r2SCAN predicts that tetragonal Y5Pd2Sn [I4/mcm, #140] has an Y 4d electron count per atom (filled states) of 2.0, a normalized first moment of the occupied Y 4d projected density of states about EF of -1.72 eV, a Pd 4d electron count per atom (filled states) of 9.3, a normalized first moment of the occupied Pd 4d projected density of states about EF of -3.55 eV, a Sn 5s electron count per atom (filled states) of 1.4 and a normalized first moment of the occupied Sn 5s projected density of states about EF of -7.61 eV. Experimentally, SrTi2O5 (Cmm2) has a volume of 24.65 Å³/atom (diffraction). r2SCAN gives SrTi2O5 [Cmcm] a cell volume per atom of 12.2 Å³/atom. r2SCAN gives Y3Mg2RhPt2Zn [Amm2] an electronic DOS at the Fermi energy of 0.53 per eV per atom. r2SCAN+rVV10 gives CsAg3Br6 [P1] an Ag 4d PDOS at EF (states/eV/Ag atom) of 0.10 and a Br 4p PDOS at EF (states/eV/Br atom) of 0.12. r2SCAN gives rhombohedral V6Fe7 [R-3m, #166] a magnetic moment per atom of 0.61 μB/atom. r2SCAN gives Ca3AuZn3 [C2/m] an average Bader charge of Ca of 1.34 e, an average Bader charge of Au of -1.45 e and an average Bader charge of Zn of -0.86 e. HSE06 + spin-orbit coupling gives monoclinic BaPt4As6 [C2/c, #15] a smallest eigenvalue of the σ/τ tensor at zero doping and 300 K of 6e-06 ×10¹⁸ per Ω m s, a smallest eigenvalue of the σ/τ tensor at zero doping and 600 K of 0.0094 ×10¹⁸ per Ω m s and a smallest eigenvalue of the σ/τ tensor at zero doping and 900 K of 0.14 ×10¹⁸ per Ω m s. r2SCAN + spin-orbit coupling predicts that electrons as charge carriers in triclinic Y4Ti3O12 [P-1, #2] (remark: The electrons are so heavy that they may hop rather than move in bands, which the calculation assumes) has a thermopower S with 1e+18 carriers/cm³ at 900 K of -784 μV/K, a thermopower S with 1e+19 carriers/cm³ at 900 K of -586 μV/K, a thermopower S with 1e+20 carriers/cm³ at 900 K of -387 μV/K and a thermopower S with 1e+21 carriers/cm³ at 900 K of -187 μV/K. r2SCAN gives triclinic Cs2Mg(H2P2O7)2·2H2O [P-1, #2] a C24 of 1.6 GPa, a C25 of 2.8 GPa, a C26 of 0.8 GPa, a C34 of 1.6 GPa, a C35 of 4.7 GPa and a C36 of 3.6 GPa. r2SCAN predicts that cubic Sr6SnO8 [Fm-3m, #225] has an energy above the convex hull of 31 meV per atom, a cohesive energy of 5.24 eV per atom, a crystal density of 4.93 g/cm3 and an energy of formation including the spin-orbit interaction of -2.788 eV per atom. r2SCAN gives rhombohedral Rb2KAl3F12 [R-3m, #166] an average Bader volume of Rb of 27.7 Å3, an average Bader volume of K of 17.6 Å3, an average Bader volume of Al of 3.0 Å3 and an average Bader volume of F of 14.5 Å3. r2SCAN+U gives K2V3O8 [P4bm] a cell volume per atom of 16.0 Å³/atom. r2SCAN predicts that tetragonal SrZnIn2Sn [I4mm, #107] has a DOS near EF (about ±0.2 eV) of 0.225 states/eV per atom. r2SCAN gives rhombohedral Y2Ru2Zn15 [R-3m, #166] a real relative permittivity (n² − k²) at 633 nm of -8.5 and an ε″(633 nm) of 25. HSE06 gives tetragonal MgZr3 [I4/mmm, #139] ((001) biaxial strain, ε = +0.75%) a computed band gap Eg of 0.00 eV. SevenNet-0 (machine-learned potential) predicts that monoclinic Ba2Ag5LaSe5S [Cm, #8] has a bulk modulus of 41 GPa.